First-principles data

FeLu2Na2O5 (P1, No. 1) by r²SCAN+U -> V/N 13 A^3/atom
CsSr4Pt2Ag2 (Immm) by DFT-PBE -> ΔEf -0.5 eV/atom
Y2MgGa2 (P4/mbm) by rev-vdW-DF2 -> V/N 23 A^3/atom
Cu4K3Se4 (P-6m2, No. 187) by r²SCAN+rVV10 -> width of the transparency window above the lowest plasmon 1.38 eV, width of the hyperbolic energy window 0.98 eV, chroma C* 13, CIE L* 39, a* -3, CIE b* -13
geikielite (MgTiO3) (R-3), at 2.5 GPa by DFT-PBEsol -> V/N 10 A^3/atom [lab value: MgTiO3 (R-3) at ambient pressure: volume = 10.25 Å³/atom (diffraction)]
Heusler SnHgBa2 by r²SCAN+rVV10 -> magnetization M 0.0 Bohr magnetons per atom
WCaN2 (P63/mmc, No. 194) by DFT-r2SCAN -> m*e along the lightest axis 0.31 m₀, m*e along the heaviest axis 16.79 m₀, conduction-band density of states effective mass 2.33 m₀, vertical energy gap from the conduction band edge to the next band up 0.02 eV, minimum interband spacing to the next-higher band over near-edge electron states 0.00 eV, smallest principal effective mass of holes 0.17 m₀
BeTe (P4/nmm), temperature: 300, bands: hse06, carriers: holes, doping: 19 by perturbation theory (r²SCAN) -> clamped-ion permittivity ε∞ used for AMSET transport calculations 6.3
PaCI (C2/m, No. 12) by r²SCAN+rVV10 (remark: the magnetic order is undecided) -> maximum local magnetic moment 0.30 μ_B, net magnetization 0.00 T, magnitude of the spin polarization at the Fermi level 0.0 %, energy change from FM to the most stable non-FM ordering -1 meV per magnetic atom
AlFe4LiO8 (C2/m, No. 12) by r²SCAN+U -> ρ 4.55 g/cm^3
ReHf3 (Immm, No. 71), wavelength: 800, thickness: 10 by PBEsol, for the best-conducting or the mean polarisation -> energy ħω_pl of the lowest plasma resonance (highest-conductivity or mean polarisation) 19.41 eV
CuBa2O2Cl (R-3m, No. 166), (0001) biaxial strain, ε = -1% by DFT-PBEsol -> strain energy 1.389 meV atom⁻¹, direction-averaged in-plane stress σip (positive for tension) -0.826 GPa
ZnMgO2 (P4/mmm, No. 123), (110) biaxial strain, ε = +2.4% by DFT-PBEsol -> lowest optical-branch frequency at the BZ center (negative for an imaginary mode) 151.3 cm^-1, κl,avg (300 K) 11.58 W/m·K, lattice thermal conductivity perpendicular to the c axis at room temperature 12.15 W/m·K, κph ∥ c at room temperature 10.44 W/m·K, isotropic average of the lattice thermal conductivity tensor at room temperature in the absence of isotopic disorder 11.79 W/m·K
CsAgH2 (I-42d) by DFT-r2SCAN -> ΔEf -0.1 eV/atom
zincblende MnS by r²SCAN+rVV10 -> ΔEf -1.1 eV/atom [lab value: formation enthalpy = -47.6 kcal/mol, or -1.03 eV/atom (β, sphalerite, 298 K)]
SrBaO2 (P4/mmm, No. 123) by r²SCANh -> ΔEf -2.8 eV/atom
Mo2ZnLi2N4 (R-3m, No. 166), temperature: 300 by DFT-r2SCAN -> κL along the highest-κ direction at room temperature (r2SCAN, BTE) 22.81 W/m·K, isotope-pure κph at room temperature, averaged over directions (BTE, r2SCAN) 18.30 W/m·K, four-phonon (4ph) share of scattering among the phonons responsible for heat transport at room temperature from the Peierls–Boltzmann equation in r2SCAN 13 %, thermal-conductivity-weighted median phonon mean free path at room temperature from r2SCAN BTE calculations 19.7 nm, κL along a at room temperature (BTE, r2SCAN) 22.81 W/m·K, κ_lat,b (300 K, BTE, r2SCAN) 22.81 W/m·K
BiSBr (Pnma), window: 150 450 by r²SCAN+D4 -> phonon frequency ω of the strongest Raman-active mode with 150 < ω < 450 cm⁻¹ 266 cm^-1, Raman efficiency of the most intense line between 150 and 450 cm⁻¹ 3304.7 10⁻⁹ per cm and steradian, total Raman dS/dΩ (non-LO modes, 150–450 cm⁻¹) 5021.5 10⁻⁹ per cm and steradian, integrated intensity of the strongest Raman peak between 150 and 450 cm⁻¹ relative to the total above 50 cm⁻¹ (LO modes excluded) 32 %, ω_max at Γ (LO shift excluded) 288 cm^-1
Bi2PbPo2Te2 (R-3m, No. 166) by optB86b-vdW -> V/N 35 A^3/atom
low quartz (SiO2), (0001) biaxial strain, ε = +1% by PET-OMat-S (machine-learned potential) -> strain energy 0.741 meV atom⁻¹, direction-averaged in-plane stress σip (positive for tension) 0.887 GPa
V2Cu3Li3O8 (P1, No. 1) by DFT-r2SCAN -> electronic contribution to the dielectric constant from r2SCAN 6.37
Cs2PdH2 (I4/mmm) by DFT-PBEsol -> calculated Eg^dir 1.33 eV
GaIr3La2 (R-3m, No. 166) by DFT-r2SCAN -> ρ 13.36 g/cm^3, energy relative to competing phases 16 meV atom⁻¹, cohesive energy of the solid 6.15 eV/atom, D(EF) 0.39 per eV per atom
La2Sm3CuBi3 (P63/mcm) by DFT-r2SCAN (remark: 4f moments left out; the magnetic order is undecided) -> magnetization M 0.1 Bohr magnetons per atom
PdNiP4 (P21/c, No. 14) by DFT-r2SCAN -> V/N 16 A^3/atom
BaCaCu2P2 (P-3m1) by DFT-r2SCAN -> ρ 4.91 g/cm^3, energy relative to competing phases 5 meV atom⁻¹, cohesive energy of the solid 4.05 eV/atom, D(EF) 0.15 per eV per atom
Nowotny–Juza CdLiAs by DFT-HSE06 -> calculated energy gap 0.8 eV
CuSn2 (P-3m1, No. 164) by DFT-PBEsol -> calculated energy gap 0.0 eV
FePt, thin (110)-oriented layer, approx. thickness 8 Å, Co instead of the outermost Fe by DFT-PBEsol -> magnetization M 1.4 Bohr magnetons per atom
antifluorite Na2Se, +3% biaxial strain in (001), no Poisson relaxation by r²SCAN+D3(BJ) -> strain energy 8.303 meV atom⁻¹, direction-averaged in-plane stress σip (positive for tension) 1.806 GPa
BiTlCs2I6 (Fm-3m, No. 225) by DFT-r2SCAN -> ρ 4.64 g/cm^3, energy relative to competing phases 27 meV atom⁻¹, cohesive energy of the solid 2.41 eV/atom
AlInN2 (P3m1, No. 156), (0001) biaxial strain, ε = -1.6% by DFT-PBEsol -> cell parameter a 3.254 Å, unit-cell edge length c 5.504 Å, ρ 5.587 g/cm^3, average distance from each atom to its closest neighbor 1.943 Å, shortest In–neighbor distance in the first coordination shell 2.086 Å, maximum distance from In to its first-shell neighbors 2.170 Å